First-principles data

In the lab, ThOS (P4/nmm) shows a volume of 17.62 Å³/atom (100 K, diffraction). We ran revTPSS on ThOS (P4/nmm) and found that its atomic volume is 17.7 Å³ per atom.
Experiment gives AgNbO3 (Pbcm) a volume of 12.15 Å³/atom (292 K, diffraction). When AgNbO3 (R3c) is calculated with r2SCAN+rVV10, the atomic volume is 12.1 Å³ per atom.
We ran SevenNet-l3i5 (machine-learned potential) on Si2SO3 (C2) (C2 order with 38% unlike pairs) and found that its atomic volume is 16.6 Å³ per atom.
We ran LDA on ZrHfSe2Te2 (P2/m) and found that its atomic volume is 25.7 Å³ per atom.
Experimentally, AgGaSe2 (I-42d) has a volume of 24.42 Å³/atom (diffraction). When chalcopyrite AgGaSe2 (I-42d) is calculated with r2SCAN, the atomic volume is 24.9 Å³ per atom.
When Zr2BS MAX phase is calculated with r2SCAN, the atomic volume is 16.5 Å³ per atom.
When GeCl2F (I4/mmm) is calculated with HSE06, the atomic volume is 24.4 Å³ per atom.
We ran r2SCAN on TlAsO2 (Cc) and found that its atomic volume is 19.5 Å³ per atom.